Calculated properties

Measurements on Cu2UP2 (P-3m1) find an ordered moment of 2 μB (for U). According to DFT-r2SCAN, Cu₂UP₂ (P-3m1, trigonal) has a largest atomic magnetic moment of 1.98 μ_B, a saturation magnetisation μ_0M_s of 0.00 T, a magnitude of the spin polarization at the Fermi level of 0.00 % and an E(lowest non-FM order) − E(FM) of -13.3 meV per magnetic atom. Experimentally, MnMgO3 (R-3) has an ordered moment of 2.527 μB (for Mn, 3 K, powder neutron diffraction). At the DFT-HSE06 level, MnMgO₃ ilmenite shows a largest atomic magnetic moment of 2.60 μ_B, a saturation magnetisation μ_0M_s of 0.00 T and an E(lowest non-FM order) − E(FM) of -2 meV per magnetic atom. According to r2SCAN+U+rVV10, Fe2Sb4O(CO2)4F24 (C2) has a largest atomic magnetic moment of 3.78 μ_B, a saturation magnetisation μ_0M_s of 0.00 T and an E(lowest non-FM order) − E(FM) of -164 meV per magnetic atom. According to r2SCAN+rVV10, Lu2In3P5 (Pm) has a largest atomic magnetic moment of 0.38 μ_B, a saturation magnetisation μ_0M_s of 0.00 T and a magnitude of the spin polarization at the Fermi level of 0.00 %. According to DFT-r2SCAN, Mo₅Y (Cmcm, orthorhombic) has a largest atomic magnetic moment of 0.15 μ_B, a saturation magnetisation μ_0M_s of 0.00 T, a magnitude of the spin polarization at the Fermi level of 2 % and an E(lowest non-FM order) − E(FM) of 4 meV per magnetic atom. According to DFT-r2SCAN, V₃Zr₂ScN₃ (P4/nmm, tetragonal) has a largest atomic magnetic moment of 1.28 μ_B, a saturation magnetisation μ_0M_s of 0.00 T and a magnitude of the spin polarization at the Fermi level of 0.00 %. According to r2SCAN+rVV10, IrCr₂Se₅ (Pm, monoclinic) (remark: the magnetic order is undecided) has a largest atomic magnetic moment of 2.92 μ_B, a saturation magnetisation μ_0M_s of 0.00 T, a magnitude of the spin polarization at the Fermi level of 0.00 % and an E(lowest non-FM order) − E(FM) of -3 meV per magnetic atom. At the r2SCAN+rVV10 level, NdTiTe3 (Cmcm) (remark: 4f moments left out) shows a largest atomic magnetic moment of 1.28 μ_B, a saturation magnetisation μ_0M_s of 0.02 T, a magnitude of the spin polarization at the Fermi level of 59 % and an E(lowest non-FM order) − E(FM) of -9 meV per magnetic atom. According to DFT-r2SCAN, CuCoVTiCa (Cmcm, orthorhombic) (remark: the magnetic order is undecided) has a largest atomic magnetic moment of 1.33 μ_B, a saturation magnetisation μ_0M_s of 0.21 T, a magnitude of the spin polarization at the Fermi level of 30 % and an E(lowest non-FM order) − E(FM) of 3 meV per magnetic atom. At the DFT-r2SCAN level, HfMoFeCo3Al2 (Pmm2) shows a largest atomic magnetic moment of 1.54 μ_B, a saturation magnetisation μ_0M_s of 0.00 T, a magnitude of the spin polarization at the Fermi level of 0.00 % and an E(lowest non-FM order) − E(FM) of -40.2 meV per magnetic atom. At the DFT-r2SCAN level, V₆Cu₂O₁₅ (C2/m, monoclinic) (remark: the magnetic order is undecided) shows a largest atomic magnetic moment of 0.36 μ_B, a saturation magnetisation μ_0M_s of 0.09 T, a magnitude of the spin polarization at the Fermi level of 100 % and an E(lowest non-FM order) − E(FM) of 0.0 meV per magnetic atom. At the r2SCAN0 level, GeMoO₄ (I4₁md, tetragonal) shows a largest atomic magnetic moment of 1.08 μ_B, a saturation magnetisation μ_0M_s of 0.38 T and an E(lowest non-FM order) − E(FM) of 3 meV per magnetic atom. According to DFT-r2SCAN, Ga₃FeMn₄ (P-31m, trigonal) (remark: the magnetic order is undecided) has a largest atomic magnetic moment of 3.62 μ_B, a saturation magnetisation μ_0M_s of 1.63 T, a magnitude of the spin polarization at the Fermi level of 53 % and an E(lowest non-FM order) − E(FM) of 1 meV per magnetic atom. According to DFT-r2SCAN, Ga₃Co₈Mn₄Si (R-3m, rhombohedral) (remark: the magnetic order is undecided) has a largest atomic magnetic moment of 2.97 μ_B, a saturation magnetisation μ_0M_s of 1.15 T, a magnitude of the spin polarization at the Fermi level of 48 % and an E(lowest non-FM order) − E(FM) of 2 meV per magnetic atom. At the DFT-r2SCAN level, BeNiFe₁₄V₄Ti₄Si₈ (F-43m, cubic) shows a largest atomic magnetic moment of 1.49 μ_B, a saturation magnetisation μ_0M_s of 0.07 T and a magnitude of the spin polarization at the Fermi level of 3 %. At the DFT-HSE06 level, LaMn₃IO₂₄Se₇ (P1, triclinic) (remark: the magnetic order is undecided) shows a largest atomic magnetic moment of 2.59 μ_B, a saturation magnetisation μ_0M_s of 0.06 T and an E(lowest non-FM order) − E(FM) of -1 meV per magnetic atom. According to vdW-DF3-opt2, RuBaB (P4/nmm, tetragonal) has a largest atomic magnetic moment of 0.07 μ_B, a saturation magnetisation μ_0M_s of 0.07 T and a magnitude of the spin polarization at the Fermi level of 11 %. According to DFT-r2SCAN, Cr2Ge3O9 (C2/c) has a largest atomic magnetic moment of 2.29 μ_B, a saturation magnetisation μ_0M_s of 0.00 T and an E(lowest non-FM order) − E(FM) of -47 meV per magnetic atom. At the DFT-r2SCAN level, RuAuO₂ (Cmc2₁, orthorhombic) shows a largest atomic magnetic moment of 0.86 μ_B, a saturation magnetisation μ_0M_s of 0.00 T and a magnitude of the spin polarization at the Fermi level of 0.00 %. At the DFT-r2SCAN level, SnNi₉Si₂ (P4/mmm, tetragonal) (remark: the magnetic order is undecided) shows a largest atomic magnetic moment of 0.12 μ_B, a saturation magnetisation μ_0M_s of 0.04 T, a magnitude of the spin polarization at the Fermi level of 52 % and an E(lowest non-FM order) − E(FM) of 1 meV per magnetic atom. According to DFT-HSE06, MoTiN₂ (P-6m2, hexagonal) (remark: the magnetic order is undecided) has a largest atomic magnetic moment of 0.16 μ_B, a saturation magnetisation μ_0M_s of 0.10 T and an E(lowest non-FM order) − E(FM) of 7.4 meV per magnetic atom. According to r2SCAN+U, OsFe₂Mn₂F₁₅ (C2/c, monoclinic) has a largest atomic magnetic moment of 4.06 μ_B and a saturation magnetisation μ_0M_s of 0.00 T. In experiments on Fe0.8Ni0.2 (alloy), the saturation moment per atom is 2.22 μB. At the DFT-r2SCAN level, NiFe₄ (Fmmm, orthorhombic) shows a largest atomic magnetic moment of 2.84 μ_B, a saturation magnetisation μ_0M_s of 2.31 T, a magnitude of the spin polarization at the Fermi level of 66 % and an E(lowest non-FM order) − E(FM) of 36 meV per magnetic atom. At the r2SCAN+U level, V₂Li₇O₆F₃ (C2/m, monoclinic) shows a largest atomic magnetic moment of 0.77 μ_B, a saturation magnetisation μ_0M_s of 0.00 T and an E(lowest non-FM order) − E(FM) of -12 meV per magnetic atom. According to r2SCANh, CuBaO₂ (Cmcm, orthorhombic) has a largest atomic magnetic moment of 0.60 μ_B and a saturation magnetisation μ_0M_s of 0.00 T. According to r2SCAN+U, Tc₂MnMgO₆ (R3, rhombohedral) (remark: the magnetic order is undecided) has a largest atomic magnetic moment of 4.07 μ_B, a saturation magnetisation μ_0M_s of 0.00 T and an E(lowest non-FM order) − E(FM) of -132 meV per magnetic atom. At the DFT-r2SCAN level, InFeO₃ (Pna2₁, orthorhombic) shows a largest atomic magnetic moment of 3.68 μ_B and an E(lowest non-FM order) − E(FM) of -189.8 meV per magnetic atom. According to DFT-r2SCAN, Au3IrOF4 (P1) (remark: the magnetic order is undecided) has a largest atomic magnetic moment of 0.64 μ_B, a saturation magnetisation μ_0M_s of 0.04 T, a magnitude of the spin polarization at the Fermi level of 18 % and an E(lowest non-FM order) − E(FM) of -3 meV per magnetic atom. According to DFT-r2SCAN, V₈AgCa₇O₁₆ (C2, monoclinic) (remark: the magnetic order is undecided) has a largest atomic magnetic moment of 2.16 μ_B, a saturation magnetisation μ_0M_s of 0.03 T and an E(lowest non-FM order) − E(FM) of -136 meV per magnetic atom. According to DFT-r2SCAN, RuY₃O₇ (C222₁, orthorhombic) has a largest atomic magnetic moment of 1.56 μ_B, a saturation magnetisation μ_0M_s of 0.00 T and an E(lowest non-FM order) − E(FM) of -15 meV per magnetic atom. At the DFT-r2SCAN level, BaGdCo3B3F (P4/nmm) (remark: the magnetic order is undecided) shows a largest atomic magnetic moment of 7.05 μ_B, a saturation magnetisation μ_0M_s of 0.68 T, a magnitude of the spin polarization at the Fermi level of 0.00 % and an E(lowest non-FM order) − E(FM) of 1 meV per magnetic atom. According to DFT-HSE06, Mn₃BeO₄ (I-42m, tetragonal) has a largest atomic magnetic moment of 4.02 μ_B, a saturation magnetisation μ_0M_s of 0.00 T and an E(lowest non-FM order) − E(FM) of -210 meV per magnetic atom.